[DFT (r2SCAN)] Mg8Ga2Ge (space group C2/m): energy above the convex hull = 70 meV/atom, cohesive energy = 2.23 eV per atom, N(E_F) = 0.28 per eV per atom, γ_bare = 7.2 mJ/(mol K²), ρ = 2.94 g/cm³
[self-consistent phonons (a learned potential corrected by r2SCAN+rVV10, on DFT's structure as the potential relaxed it when warm)] CdAs2 (space group I4122), temperature: 300: vibrational contribution to the free energy at 300 K by SCPH with an interatomic potential corrected to the r2SCAN level = -39.7 meV/atom, vibrational entropy at 300 K from SCPH with an r2SCAN-corrected machine-learning potential = 117.0 J/(mol K), temperature above which the structure is dynamically stable by SCPH with a machine-learning potential corrected to r2SCAN = 0.0 K, σ^A (300 K, SCPH, r2SCAN-corrected MLIP, no zero-point motion) = 0.22
[r2SCAN, quasi-harmonic to first order, at constant pressure, with the electrons' part, if any] Sc₄Ir₇Ge₆ (space group No. 229): r2SCAN isobaric heat capacity at 300 K = 410 J/(mol K)
[DFT (r2SCAN)] EuMoO4 (space group I41/a): C_V,m at 50 K = 27.0 J/(mol K), C_V,m at 100 K = 61.2 J/(mol K), C_V,m at 200 K = 98.4 J/(mol K), C_V,m at 298 K = 117.0 J/(mol K), C_V,m at 600 K = 138.6 J/(mol K), C_V,m at 1000 K = 145.2 J/(mol K)
[DFT (r2SCAN)] Ni2VAl (space group Fm-3m): vib. entropy (50 K) = 12.4 J/(mol K), vib. entropy (100 K) = 40.4 J/(mol K), vib. entropy (200 K) = 89.2 J/(mol K), vib. entropy (298 K) = 124.4 J/(mol K), vib. entropy (600 K) = 190.8 J/(mol K), vib. entropy (1000 K) = 240.8 J/(mol K)
[r2SCAN+rVV10] Al-Nb-La-O glass (cation ratio Al:Nb:La = 70:24:6) (remark: a learned potential made the glass): phonon entropy at 300 K = 1.86 k_B per atom, vibrational zero-point energy = 83.7 meV/atom
[r2SCAN+rVV10] SiC₆.₆₉₂ glass (density 2.571 g/cm³) (remark: a learned potential made the glass): phonon entropy at 300 K = 0.805 k_B per atom, vibrational zero-point energy = 148 meV/atom
[DFT (r2SCAN)] Ca₂Pt₂Sb (space group No. 15): energy above the convex hull = 22 meV/atom, cohesive energy = 4.69 eV per atom, N(E_F) = 0.39 per eV per atom, γ_bare = 4.60 mJ/(mol K²), ρ = 8.82 g/cm³, energy of formation including the spin-orbit interaction = -1.040 eV per atom
[DFT (r2SCAN)] TiPdGe (space group No. 62): energy above the convex hull = 0.0 meV/atom, cohesive energy = 4.96 eV per atom, N(E_F) = 0.11 per eV per atom, γ_bare = 0.81 mJ/(mol K²), ρ = 8.12 g/cm³
[DFT (r2SCAN)] YMg14Ni (space group Amm2): energy above the convex hull = 74 meV/atom, cohesive energy = 2.03 eV per atom, N(E_F) = 0.43 per eV per atom, γ_bare = 16.2 mJ/(mol K²), ρ = 2.28 g/cm³
[DFT (r2SCAN)] Au5Zn4 (space group Immm): energy above the convex hull = 40 meV/atom, cohesive energy = 2.73 eV per atom, N(E_F) = 0.25 per eV per atom, γ_bare = 5.22 mJ/(mol K²), ρ = 14.39 g/cm³, energy of formation including the spin-orbit interaction = -0.181 eV per atom
[DFT (r2SCAN)] BaMgMnS₃ (space group No. 63): vib. entropy (50 K) = 21.0 J/(mol K), vib. entropy (100 K) = 65.4 J/(mol K), vib. entropy (200 K) = 141.0 J/(mol K), vib. entropy (298 K) = 194.4 J/(mol K), vib. entropy (600 K) = 294.6 J/(mol K), vib. entropy (1000 K) = 370.2 J/(mol K)
[r2SCAN, harmonic] ScTi2B2N2 (space group R-3m): upper-to-lower edge frequency ratio of the lowest phonon band gap (r2SCAN, 1 if no gap) = 1.01, DFT-r2SCAN zero point energy = 86.9 meV/atom, vibrational entropy S_vib at 298 K (r2SCAN) = 83.3 J/(mol K)
[DFT (r2SCAN)] Ta₂MnFe (space group No. 225): energy above the convex hull = 44 meV/atom, cohesive energy = 6.02 eV per atom, N(E_F) = 0.47 per eV per atom, γ_bare = 4.48 mJ/(mol K²), ρ = 13.8 g/cm³, energy of formation including the spin-orbit interaction = -0.081 eV per atom
[PBEsol+DMFT] MnRuP₄ (space group No. 10): electronic specific-heat coefficient γ = 25.398 mJ/(mol K²)
[DFT (r2SCAN)] Ho₃Co₄Ge₁₃ (space group No. 223): energy above the convex hull = 68 meV/atom, N(E_F) = 0.29 per eV per atom, γ_bare = 13.6 mJ/(mol K²), ρ = 8.45 g/cm³
[DFT (r2SCAN)] ε-copper(I) antimonide (Cu3Sb): vib. entropy (50 K) = 24.0 J/(mol K), vib. entropy (100 K) = 66.8 J/(mol K), vib. entropy (200 K) = 126.8 J/(mol K), vib. entropy (298 K) = 164.8 J/(mol K), vib. entropy (600 K) = 233.6 J/(mol K), vib. entropy (1000 K) = 284.0 J/(mol K)
[PET-OMAD-S (machine-learned potential)] GaBAsSb (space group No. 25): min. optical phonon freq. at Γ (imag. as negative) = 93.36 1/cm, isotropically averaged linear thermal expansion coefficient (TEC) at 300 K = 7.150 10⁻⁶/K, thermodynamic Grüneisen parameter γ_th at 300 K = 0.949, constant-pressure heat capacity (Cp) at 300 K = 86.64 J/(mol K), S(298.15 K) = 110.28 J/(mol K)
[DFT (r2SCAN)] Sr₂RuN₂ (space group No. 139): energy above the convex hull = 61 meV/atom, cohesive energy = 4.50 eV per atom, N(E_F) = 0.12 per eV per atom, γ_bare = 1.40 mJ/(mol K²), ρ = 5.26 g/cm³
[DFT (r2SCAN)] Ta₃S₄ (space group No. 176): C_V,m at 50 K = 34.3 J/(mol K), C_V,m at 100 K = 81.2 J/(mol K), C_V,m at 200 K = 135.8 J/(mol K), C_V,m at 298 K = 154.7 J/(mol K), C_V,m at 600 K = 169.4 J/(mol K), C_V,m at 1000 K = 172.9 J/(mol K)
[DFT (r2SCAN)] ZrNbCo₂ (space group No. 11): energy above the convex hull = 77 meV/atom, cohesive energy = 5.54 eV per atom, N(E_F) = 0.69 per eV per atom, γ_bare = 6.44 mJ/(mol K²), ρ = 8.18 g/cm³
[r2SCAN+rVV10] KCe₂Se₄ (space group No. 74): energy above the convex hull = 96 meV/atom, cohesive energy = 4.80 eV per atom, N(E_F) = 1.52 per eV per atom, γ_bare = 25.06 mJ/(mol K²), ρ = 4.55 g/cm³
[r2SCAN+rVV10] stannous sulfide (SnS) (space group No. 38): energy above the convex hull = 96 meV/atom, cohesive energy = 3.70 eV per atom, N(E_F) = 0.04 per eV per atom, γ_bare = 0.20 mJ/(mol K²), ρ = 4.88 g/cm³, energy of formation including the spin-orbit interaction = -0.417 eV per atom; vs experiment: SnS (Pnma): cohesive energy = 682 kJ/mol (heats of formation), density = 5.27 g/cm³, formation enthalpy = -100 kJ/mol, or -0.5182 eV/atom (298 K)
[DFT (r2SCAN)] K2MoO4 (space group C2/m): vib. entropy (50 K) = 26.6 J/(mol K), vib. entropy (100 K) = 73.5 J/(mol K), vib. entropy (200 K) = 147.0 J/(mol K), vib. entropy (298 K) = 199.5 J/(mol K), vib. entropy (600 K) = 305.9 J/(mol K), vib. entropy (1000 K) = 390.6 J/(mol K); vs experiment: standard entropy = 199.3 J/(mol K) (298.15 K, adiabatic calorimetry)
[DFT (r2SCAN)] LaRuIr2Al4 (space group R-3m): energy above the convex hull = 63 meV/atom, cohesive energy = 5.71 eV per atom, N(E_F) = 0.41 per eV per atom, γ_bare = 7.68 mJ/(mol K²), ρ = 8.76 g/cm³, energy of formation including the spin-orbit interaction = -0.845 eV per atom
[DFT (r2SCAN)] Hf₄Ga₃Al (space group No. 25): energy above the convex hull = 22 meV/atom, cohesive energy = 5.24 eV per atom, N(E_F) = 0.48 per eV per atom, γ_bare = 9.04 mJ/(mol K²), ρ = 10.58 g/cm³, energy of formation including the spin-orbit interaction = -0.550 eV per atom
[DFT (r2SCAN)] Sr2AgAu4Sn3 (space group P-4m2): energy above the convex hull = 3 meV/atom, cohesive energy = 3.55 eV per atom, N(E_F) = 0.35 per eV per atom, γ_bare = 8.3 mJ/(mol K²), ρ = 9.63 g/cm³, energy of formation including the spin-orbit interaction = -0.563 eV per atom
[DFT (r2SCAN)] MnCoRuGe (space group F-43m): energy above the convex hull = 58 meV/atom, cohesive energy = 4.79 eV per atom, N(E_F) = 0.34 per eV per atom, γ_bare = 3.24 mJ/(mol K²), ρ = 9.36 g/cm³
[r2SCAN+rVV10] amorphous Si65P15Ca10Y10 oxide (remark: a learned potential made the glass): phonon entropy at 300 K = 1.89 k_B per atom, vibrational zero-point energy = 97.9 meV/atom
[DFT (r2SCAN)] CaMg₃Pt (space group No. 11): energy above the convex hull = 70 meV/atom, cohesive energy = 3.06 eV per atom, N(E_F) = 0.44 per eV per atom, γ_bare = 5.20 mJ/(mol K²), ρ = 4.45 g/cm³, energy of formation including the spin-orbit interaction = -0.469 eV per atom
[r2SCAN+rVV10] Ag₂PSe₅ (space group No. 1): energy above the convex hull = 114 meV/atom, cohesive energy = 2.93 eV per atom, N(E_F) = 0.32 per eV per atom, γ_bare = 6.00 mJ/(mol K²), ρ = 5.43 g/cm³
[DFT (r2SCAN)] Li₃SmSb₂ (space group No. 164) (remark: 4f levels left out): energy above the convex hull = 0.0 meV/atom, N(E_F) = 0.016 per eV per atom, γ_bare = 0.24 mJ/(mol K²), ρ = 5.24 g/cm³, energy of formation including the spin-orbit interaction = -0.990 eV per atom